First-principles data

Task: estimate the r2SCAN result for monoclinic Co2Y2Zn3 [No. 12].
Answer: mean Bader charge (Y) 1.56 e, mean Bader charge (Co) -0.93 e and mean Bader charge (Zn) -0.42 e

Q: What does r2SCAN give for Sr5Ge3 [I4/mcm]?
A: The shear modulus is 23 GPa and the Young's modulus is 55 GPa.

Q: What does r2SCAN+U give for cubic CuO [No. 221]?
A: The shear modulus is 86 GPa and the Young's modulus is 223 GPa.
When CuO (C2/c) is measured, the shear modulus is 47 GPa (polycrystal, measured elastic data extrapolated to full density) and the Young's modulus is 125 GPa (polycrystal, measured elastic data extrapolated to full density).

Q: What does HSE06 give for H at an interstitial site in monoclinic Sc2Se3 [No. 12] (remark: further charges may be stable)?
A: The transition level above valence band (+1/-1) is 1.29 eV and the transition level below conduction band (+1/-1) is 0.11 eV.

Q: What does r2SCAN give for Li2PdP2O7 [Imma]?
A: The rms displacement at 298 K (P, a) is 0.106 Å, the rms displacement at 298 K (P, b) is 0.078 Å, the rms displacement at 298 K (P, c) is 0.103 Å, the rms displacement at 298 K (O, a) is 0.123 Å, the rms displacement at 298 K (O, b) is 0.093 Å and the rms displacement at 298 K (O, c) is 0.121 Å.

Task: estimate the r2SCAN result for rhombohedral Cu2NiS8Ti3 [No. 166].
Answer: largest spin moment within a sphere 1.28 μB

Task: estimate the r2SCAN result for TaV2Ru [F-43m].
Answer: volume 14.6 Å³/atom

Task: estimate the r2SCAN result for Lu2MnCo2 [Immm] (remark: doubtful).
Answer: bulk modulus 91 GPa

Task: estimate the PBEsol result for Zn3Sb2 [C2/m].
Answer: volume 24.4 Å³/atom

Task: estimate the r2SCAN+U+rVV10 result for MoBr2 [P21/c] (remark: not an altermagnet).
Answer: spin polarisation of a current along its best direction 0.00 %, largest altermagnetic splitting 0.00 eV and mean altermagnetic splitting 0.000 eV

Task: estimate the r2SCAN result for VMnH4 [P4/mmm].
Answer: bulk modulus 108 GPa

Q: What does PBEsol give for Ba2AlO3Cl [P4/nmm]?
A: The lowest optical phonon at the zone centre (negative if imaginary) is 41.65 cm⁻¹, the mean electronic relative permittivity is 3.961, the long-wavelength refractive index (mean over directions) is 1.990 and the birefringence (extraordinary less ordinary index) is -0.012.

Task: estimate the r2SCAN+rVV10 with HSE06 band edges result for the β′-TaRu (101)/tetragonal CdZnTe2 (112) [zincblende (110)] contact (remark: this method failed a lab check: a barrier's change between two metals on one substrate).
Answer: electron barrier 0.00206 eV and hole barrier 1.53 eV

Task: estimate the r2SCAN result for cubic Cu4NbPt [No. 216].
Answer: states at the Fermi level 0.65 per eV per atom

Q: What does r2SCAN give for Sr4PdIn [C2/c]?
A: The magnetic moment is 0.07 μB/atom.

Task: estimate the r2SCAN result for orthorhombic AuGd2Mg3Pd2Y [No. 38].
Answer: nearest neighbours (Mg–Au) 2.76 Å, nearest neighbours (Mg–Pd) 2.87 Å, nearest neighbours (Gd–Pd) 3.04 Å and nearest neighbours (Y–Pd) 3.05 Å